{"compound": "bixbyite diindium trioxide (In2O3)", "method": "r2SCAN, harmonic", "vibrational entropy at 298 K by r2SCAN [J/(mol K)]": 102.0, "highest phonon at Γ without the LO shift by r2SCAN [cm⁻¹]": 620, "most imaginary phonon (negative, or 0 if there is none) by r2SCAN [cm⁻¹]": 0, "lowest optical phonon at Γ (negative if imaginary) by r2SCAN [cm⁻¹]": 98, "mean phonon frequency by r2SCAN [cm⁻¹]": 328, "zero-point energy by r2SCAN [meV per atom]": 60.9, "lab value": "standard entropy 104.2 J/(mol K) (cubic, 298.15 K), highest zone-centre phonon 628 cm⁻¹ (cubic bixbyite, powder, 300 K, Raman scattering)"}
{"compound": "Mg6Ir7Al16", "space_group": "No. 225", "method": "DFT-r2SCAN", "energy above hull [meV/atom]": 0.0, "cohesive energy [eV/atom]": 4.75, "states at Fermi level [per eV per atom]": 0.40, "unenhanced Sommerfeld coefficient [mJ/(mol K²)]": 27.5, "density [g/cm³]": 6.93, "formation energy with spin-orbit coupling [eV/atom]": -0.695}
{"compound": "MgTi2Co3", "space_group": "No. 123", "method": "DFT-r2SCAN", "energy above hull [meV/atom]": 20, "cohesive energy [eV/atom]": 4.47, "states at Fermi level [per eV per atom]": 0.42, "unenhanced Sommerfeld coefficient [mJ/(mol K²)]": 5.88, "density [g/cm³]": 6.10}
{"compound": "CuAl3As2Se2", "space_group": "No. 115", "method": "DFT-PBEsol", "lowest optical phonon at the zone centre (negative if imaginary) [cm⁻¹]": 58.62, "mean linear thermal expansion coefficient at 300 K [10⁻⁶/K]": 5.411, "mean Grüneisen parameter at 300 K": 0.696, "heat capacity at constant pressure at 300 K [J/(mol K)]": 180.88, "entropy at 298.15 K [J/(mol K)]": 245.36}
{"compound": "LaCu2GeN", "space_group": "No. 63", "method": "DFT-r2SCAN", "energy above hull [meV/atom]": 108, "cohesive energy [eV/atom]": 4.66, "states at Fermi level [per eV per atom]": 0.35, "unenhanced Sommerfeld coefficient [mJ/(mol K²)]": 4.10, "density [g/cm³]": 7.54}
{"compound": "Li11Mn13O32", "space_group": "No. 12", "method": "r2SCAN+U, quasi-harmonic to first order, at constant pressure, with the electrons' part, if any", "heat capacity at constant pressure at 300 K by r2SCAN+U [J/(mol K)]": 1002}
{"compound": "LaMg5Pt2", "space_group": "Immm", "method": "DFT-r2SCAN", "energy above hull [meV/atom]": 13, "cohesive energy [eV/atom]": 3.65, "states at Fermi level [per eV per atom]": 0.51, "unenhanced Sommerfeld coefficient [mJ/(mol K²)]": 9.60, "density [g/cm³]": 6.20, "formation energy with spin-orbit coupling [eV/atom]": -0.658}
{"compound": "NiAs-type cobaltous sulfide (CoS)", "space_group": "No. 194", "system": "(10-10) face, 11.4 Å film", "method": "PBEsol+DMFT", "electronic heat capacity coefficient γ [mJ/(mol K²)]": 5.146}
{"compound": "Li2RhIn", "space_group": "No. 216", "method": "PBEsol+DMFT", "electronic heat capacity coefficient γ [mJ/(mol K²)]": 3.488}
{"compound": "ZrTi2Mn", "space_group": "No. 71", "method": "DFT-r2SCAN", "energy above hull [meV/atom]": 54, "cohesive energy [eV/atom]": 4.58, "states at Fermi level [per eV per atom]": 0.63, "unenhanced Sommerfeld coefficient [mJ/(mol K²)]": 5.96, "density [g/cm³]": 6.00}
{"compound": "ordered Hf2.5Zr0.5Co2", "space_group": "No. 123", "method": "PBEsol+DMFT", "electronic heat capacity coefficient γ [mJ/(mol K²)]": 24.595}
{"compound": "SrNiGaGe2", "space_group": "No. 107", "method": "PBEsol+DMFT", "electronic heat capacity coefficient γ [mJ/(mol K²)]": 3.570}
{"compound": "Y3VCo8", "space_group": "R3m", "method": "PBEsol+DMFT", "electronic heat capacity coefficient γ [mJ/(mol K²)]": 68.95}
{"compound": "alpha-lanthanum metaborate (LaB3O6)", "method": "DFT-r2SCAN", "isochoric heat capacity (50 K) [J/(mol K)]": 20, "isochoric heat capacity (100 K) [J/(mol K)]": 57, "isochoric heat capacity (200 K) [J/(mol K)]": 106, "isochoric heat capacity (298 K) [J/(mol K)]": 142, "isochoric heat capacity (600 K) [J/(mol K)]": 203, "isochoric heat capacity (1000 K) [J/(mol K)]": 230}
{"compound": "Cr3Si-type Mo3Sn", "system": "-3% biaxial strain in the (001) plane", "method": "PBEsol+DMFT", "electronic heat capacity coefficient γ [mJ/(mol K²)]": 6.312}
{"compound": "CrVCoSi", "space_group": "No. 216", "method": "PBEsol+DMFT", "electronic heat capacity coefficient γ [mJ/(mol K²)]": 1.092}